DFT results

Compound & Space group & Case & Theory & Result & lab value \\
\hline
CoRhGaAl & F-43m & - & r2SCAN & states at the Fermi level 0.24 per eV per atom & - \\
AlNaSe$_{2}$ & C2/m, monoclinic & (001)-oriented surface, slab thickness = 11.3 Å & HISS & surface electron affinity 3.17 eV & - \\
CaAgO2 & C2/m & - & r2SCAN & states at the Fermi level per eV per atom of its element (Ag 4d) 0.038; states at the Fermi level per eV per atom of its element (Ca 3d) 0.002; states at the Fermi level per eV per atom of its element (O 2p) 0.026 & - \\
Ga$_{4}$Te$_{3}$ & Pnnm, orthorhombic & - & r2SCAN+rVV10 & volume 26.4 Å³/atom & - \\
Mg2FeRh3 & P4/mmm & - & r2SCAN & states at the Fermi level per eV per atom of its element (Fe 3d) 0.13; states at the Fermi level per eV per atom of its element (Rh 4d) 0.30 & - \\
CoGeNa$_{2}$O$_{4}$ & Pc, monoclinic & - & r2SCAN+U and HSE06 & strongest infrared line 701 cm-1; strongest infrared line's intensity 556 km/mol; total infrared intensity 3505 km/mol; highest polar longitudinal frequency 796 cm-1 & - \\
B2 MnNi & - & - & r2SCAN & interband ε2 (3 eV) 10; interband ε2 (5 eV) 7.5 & - \\
AuGa$_{4}$Se$_{7}$ & Pmn2$_{1}$, orthorhombic & - & r2SCAN+rVV10 & electrons per atom (filled shells, Au 5d) 9.6; band centre from the Fermi level (filled shells, Au 5d) -3.19 eV; electrons per atom (filled shells, Ga 4s) 1.0; band centre from the Fermi level (filled shells, Ga 4s) -7.25 eV; electrons per atom (filled shells, Ga 4p) 1.7; electrons per atom (filled shells, Se 4p) 4.4 & - \\
OS$_{2}$Y$_{2}$ & P2$_{1}$/c, monoclinic & electrons & HSE06 + spin-orbit coupling & Seebeck coefficient at 600 K (doping 1e+18 per cm³) -763 μV/K; Seebeck coefficient at 600 K (doping 1e+19 per cm³) -564 μV/K; Seebeck coefficient at 600 K (doping 1e+20 per cm³) -367 μV/K; Seebeck coefficient at 600 K (doping 1e+21 per cm³) -172 μV/K & - \\
2H-molybdenum(IV) selenide & - & point defect Br$_{\mathrm{Se}}$ & HSE06 & emission width at 300 K (hole capture at charge 0) 0.21 eV & - \\
CuPS$_{3}$ & P4$_{2}$/mnm, tetragonal & at p = 4 GPa & N12-SX & calculated smallest direct gap 2.386 eV & CuPS3 (P42/mnm) at ambient pressure: band gap 2.2 eV (298 K, UV-vis diffuse reflectance) \\
F$_{2}$O$_{4}$SeSr$_{2}$ & C2/c, monoclinic & temperature: 600 K & r2SCAN & lattice thermal conductivity within one 100 nm grain (a) 1.1 W/(m K); lattice thermal conductivity within one 100 nm grain (b) 1.1 W/(m K); lattice thermal conductivity within one 100 nm grain (c) 1.3 W/(m K) & - \\